{"formula": "trigonal Mo2NbCN2", "sg": "P3m1", "case": "cell parameters taken from Ta2NbCN2", "xc": "PBEsol", "300 K lattice-scattering resistivity in the basal plane [μΩ·cm]": 28.89, "ρ_ph(300 K) along c [μΩ·cm]": 51.35, "electron-phonon coupling constant λ": 0.506, "electronic MFP λ_e (T = 300 K) [nm]": 5.238}
{"formula": "cubic V", "sg": "Im-3m", "case": "under biaxial strain of -1% in the (001) plane", "xc": "PBEsol", "300 K lattice-scattering resistivity in the basal plane [μΩ·cm]": 23.13, "ρ_ph(300 K) along c [μΩ·cm]": 23.60, "electronic MFP λ_e (T = 300 K) [nm]": 1.647, "measured": "unstrained V (Im-3m): resistivity 20.1 μΩ cm (298 K); unstrained V (bcc, Im-3m): resistivity 20 μΩ cm (298 K)"}
{"formula": "trigonal MoVC2", "sg": "P-3m1", "xc": "PBEsol", "300 K lattice-scattering resistivity in the basal plane [μΩ·cm]": 34.06, "ρ_ph(300 K) along c [μΩ·cm]": 34.04, "electron-phonon coupling constant λ": 0.830, "electronic MFP λ_e (T = 300 K) [nm]": 2.412}
{"formula": "Ti2InC", "sg": "P63/mmc", "case": "at 10 GPa", "xc": "PBEsol", "300 K lattice-scattering resistivity in the basal plane [μΩ·cm]": 7.325, "ρ_ph(300 K) along c [μΩ·cm]": 32.29, "electron-phonon coupling constant λ": 0.121, "electronic MFP λ_e (T = 300 K) [nm]": 20.17, "measured": "Ti2InC (P63/mmc) at ambient pressure: resistivity 20 μΩ cm (300 K)"}
{"formula": "Ni3C", "sg": "P6322", "case": "on the lattice of Ni3N", "xc": "PBEsol", "300 K lattice-scattering resistivity in the basal plane [μΩ·cm]": 18.53, "ρ_ph(300 K) along c [μΩ·cm]": 11.91, "electron-phonon coupling constant λ": 0.258, "electronic MFP λ_e (T = 300 K) [nm]": 6.510}
{"formula": "hexagonal YAuSn", "sg": "P6_3mc", "xc": "r2SCAN", "remark": "doubtful", "300 K lattice-scattering resistivity in the basal plane [μΩ·cm]": 38.12, "ρ_ph(300 K) along c [μΩ·cm]": 122.2, "electron-phonon coupling constant λ": 0.100, "electronic MFP λ_e (T = 300 K) [nm]": 42.06}
{"formula": "tetragonal TiMo2Al", "sg": "P4/mmm", "xc": "r2SCAN", "300 K lattice-scattering resistivity in the basal plane [μΩ·cm]": 40.40, "ρ_ph(300 K) along c [μΩ·cm]": 9.205, "electron-phonon coupling constant λ": 0.387, "electronic MFP λ_e (T = 300 K) [nm]": 6.297}
{"formula": "shandite Ni3Sn2S2", "case": "ε_[0001] = -2.4%, uniaxial", "xc": "PBEsol", "300 K lattice-scattering resistivity in the basal plane [μΩ·cm]": 32.96, "ρ_ph(300 K) along c [μΩ·cm]": 68.93, "electron-phonon coupling constant λ": 0.377, "electronic MFP λ_e (T = 300 K) [nm]": 6.277, "measured": "unstrained Ni3Sn2S2 (R-3m): resistivity 40 μΩ cm (polycrystal, 98% dense, 300 K, Linseis LSR3-800)"}
{"formula": "Cu", "case": "under biaxial strain of -1.5% in the (001) plane", "xc": "r2SCAN", "300 K lattice-scattering resistivity in the basal plane [μΩ·cm]": 1.671, "ρ_ph(300 K) along c [μΩ·cm]": 1.662, "electron-phonon coupling constant λ": 0.124, "electronic MFP λ_e (T = 300 K) [nm]": 40.47, "measured": "unstrained Cu (Fm-3m): resistivity 1.72 μΩ cm (OFHC copper), electron–phonon coupling constant 0.08 (femtosecond pump-probe reflectivity); unstrained Cu (fcc, Fm-3m): resistivity 1.72 μΩ cm (293 K)"}
{"formula": "CuAl2-type AgIn2", "case": "at a pressure of 4 GPa", "xc": "PBEsol", "300 K lattice-scattering resistivity in the basal plane [μΩ·cm]": 7.801, "ρ_ph(300 K) along c [μΩ·cm]": 8.541, "electron-phonon coupling constant λ": 0.517, "electronic MFP λ_e (T = 300 K) [nm]": 12.08}
{"formula": "hexagonal TaHf2N3", "sg": "P-6m2", "xc": "r2SCAN", "300 K lattice-scattering resistivity in the basal plane [μΩ·cm]": 46.16, "ρ_ph(300 K) along c [μΩ·cm]": 88.49, "electron-phonon coupling constant λ": 0.898, "electronic MFP λ_e (T = 300 K) [nm]": 2.277}
{"formula": "tetragonal ordered W0.25Mo0.75", "sg": "P4/mmm", "case": "cell parameters taken from NbMo3", "xc": "PBEsol", "300 K lattice-scattering resistivity in the basal plane [μΩ·cm]": 6.006, "ρ_ph(300 K) along c [μΩ·cm]": 6.025, "electron-phonon coupling constant λ": 0.396, "electronic MFP λ_e (T = 300 K) [nm]": 12.77}
{"formula": "Al", "case": "ε_[001] = +1%, uniaxial", "xc": "PBEsol", "300 K lattice-scattering resistivity in the basal plane [μΩ·cm]": 2.390, "ρ_ph(300 K) along c [μΩ·cm]": 2.359, "electron-phonon coupling constant λ": 0.416, "electronic MFP λ_e (T = 300 K) [nm]": 22.65, "measured": "unstrained Al (Fm-3m): resistivity 2.65 μΩ cm (polycrystal, 293 K, handbook value), resistivity 2.65 μΩ cm (293 K), electron–phonon coupling constant 0.42 (inversion of superconducting tunnelling spectra)"}
{"formula": "ZrTaC2", "sg": "P-6m2", "case": "on the lattice of ZrWC2", "xc": "PBEsol", "300 K lattice-scattering resistivity in the basal plane [μΩ·cm]": 43.31, "ρ_ph(300 K) along c [μΩ·cm]": 31.68, "electron-phonon coupling constant λ": 1.044, "electronic MFP λ_e (T = 300 K) [nm]": 2.994}
{"formula": "Ag", "case": "+1.5% equibiaxial strain in (001), other strain components zero", "xc": "r2SCAN", "300 K lattice-scattering resistivity in the basal plane [μΩ·cm]": 2.049, "ρ_ph(300 K) along c [μΩ·cm]": 2.039, "electron-phonon coupling constant λ": 0.159, "electronic MFP λ_e (T = 300 K) [nm]": 43.53, "measured": "unstrained Ag (Fm-3m): resistivity 1.63 μΩ cm (293 K), electron–phonon coupling constant 0.1 (empirical, from tunnelling, Tc and specific heat); unstrained Ag (fcc, Fm-3m): resistivity 1.6 μΩ cm (293 K)"}
{"formula": "Ti2Ag", "sg": "I4/mmm", "case": "+3% biaxial strain in the (001) plane", "xc": "PBEsol", "300 K lattice-scattering resistivity in the basal plane [μΩ·cm]": 23.53, "ρ_ph(300 K) along c [μΩ·cm]": 15.35, "electron-phonon coupling constant λ": 0.250, "electronic MFP λ_e (T = 300 K) [nm]": 8.498}